Computed values

Crystal	Space group	System	Method	Calculated electronic band gap [eV]	experiment
BiMnSe5Sr2	Cmc2_1	-	HSE06	0.0	-
CuO5PZr	C2/c	-	r2SCAN	2.3	-
In4Se3	Pnnm	-	r2SCAN	0.5	band gap = 0.65 eV
O2SSc2	P-3m1	-1.5% (0001) biaxial strain	HSE06	3.1	-
CCuNO	Cmcm	-	HSE06+D3(BJ)	3.2	-
half-Heusler PdSbSc	-	-	HSE06	0.5	band gap = 0.23 eV
CaV0.5Zr0.5O3	Pnma	random-alloy phase	HSE06	2.4	-
C24H26Cl2N4O12	P2/c	-	r2SCAN+rVV10	2.8	-